Crystal & Space group & Case & Functional & Remark & Result & lab value \\
\hline
rhombohedral LaCrO3 & - & at T = 300 K & r2SCAN+U & - & upper cut-off frequency enclosing 50% of the integrated spectral thermal conductivity κ(ω) for 100 nm grains 148 cm^-1; upper cut-off frequency enclosing 90% of the integrated spectral thermal conductivity κ(ω) for 100 nm grains 373 cm^-1 & - \\
Sc12MgFe6 & Im-3 & - & DFT-r2SCAN & - & ηQ(Fe) 0.56 & - \\
ScMgHfFe & P4mm & - & DFT-r2SCAN & - & absolute local spin moment on Sc including SOC 0.19 Bohr magnetons; absolute local spin moment on Hf including SOC 0.20 Bohr magnetons; absolute local spin moment on Fe including SOC 1.65 Bohr magnetons; net spin moment with SOC 0.95 μB per formula unit & - \\
In3AlP4 & P-43m & - & DFT-r2SCAN & - & ion-clamped dielectric constant 8.91; ε_ionic 2.78; refractive index n 2.99; birefringence Δn 0.000; normal-incidence reflectance below the band gap 0.248; αe 33.7 Å³ per formula unit & - \\
Pt5Se4(001) contact to cubic GaN(110) & - & - & r2SCAN+rVV10 with HSE06 band edges & this method failed a lab check: a barrier's change between two metals on one substrate & n-SBH 1.53 eV; p-SBH 1.48 eV & - \\
Sc3Ga5O12 & Ia-3d & - & DFT-r2SCAN & - & average volume per atom 10.7 Å³ per atom & - \\
(011)-oriented ZrMnSi2 surface & Immm & terminated by half a plane of Si, with Mn beneath & DFT-r2SCAN & - & work function φ 4.32 eV & - \\
AuI & C2/m & - & PBEsol+D3(BJ)-ATM & - & average volume per atom 31.7 Å³ per atom & AuI (P42/ncm): volume 32.48 Å³/atom (diffraction) \\
Ca2Rh & Fm-3m & - & DFT-r2SCAN & - & F_vib including zero-point energy at 50 K 22 meV per atom; F_vib including zero-point energy at 100 K 16 meV per atom; F_vib including zero-point energy at 200 K -9 meV per atom; F_vib including zero-point energy at 298 K -47 meV per atom; F_vib including zero-point energy at 600 K -204 meV per atom; F_vib including zero-point energy at 1000 K -473 meV per atom & - \\
PbCdO2 & Pnma & at 8 GPa & DFT-PBEsol & - & lowest zone-center optical phonon frequency (negative if imaginary) 33.20 cm^-1; average high-frequency dielectric constant 8.045; static refractive index n(0) averaged over directions 2.836 & - \\
β-CdC2O4 & - & at T = 300 K & DFT-r2SCAN & - & κL along a in a single 100 nm grain 2.2 W/m-K; b-axis κph within one 100 nm crystallite 1.7 W/m-K; c-axis lattice thermal conductivity of a single 100 nm grain 2.7 W/m-K & - \\
MnN2S2 & P-1 & - & r2SCAN+rVV10 shifted to the HSE06 gap & - & calculated absorption onset relative to the band gap 0.49 eV; lowest photon energy with direct absorption coefficient α_dir ≥ 10 μm⁻¹ 1.74 eV; limiting efficiency of a 0.5-micrometre-thick solar cell based on the direct absorption spectrum 19.5 % & - \\
pyrite-type CdSe2 & - & - & r2SCAN+rVV10 & - & calculated Eg^dir 1.22 eV & - \\
Sr2InRh3O8 & R3m & - & DFT-r2SCAN & - & average Bader charge of Sr 1.61 e; average Bader charge of In 1.89 e; average Bader charge of Rh 1.30 e; average Bader charge of O -1.12 e & - \\
Cu2InGaTe4 & I-42m & at T = 600 K & r2SCAN+rVV10 & - & phononic part of the thermal conductivity for heat flow along the crystallographic a axis 4.4 W/m-K; b-axis lattice thermal conductivity 4.4 W/m-K; c-axis lattice thermal conductivity 3.5 W/m-K & - \\
Sr6Nb7O21 & R-3 & - & r2SCAN+rVV10 & - & density 5.58 g/cm3; decomposition energy ΔEd (compound minus competing phases) 1 meV per atom; energy of cohesion 6.67 eV per atom; total density of states (TDOS) at EF 0.22 per eV per atom & - \\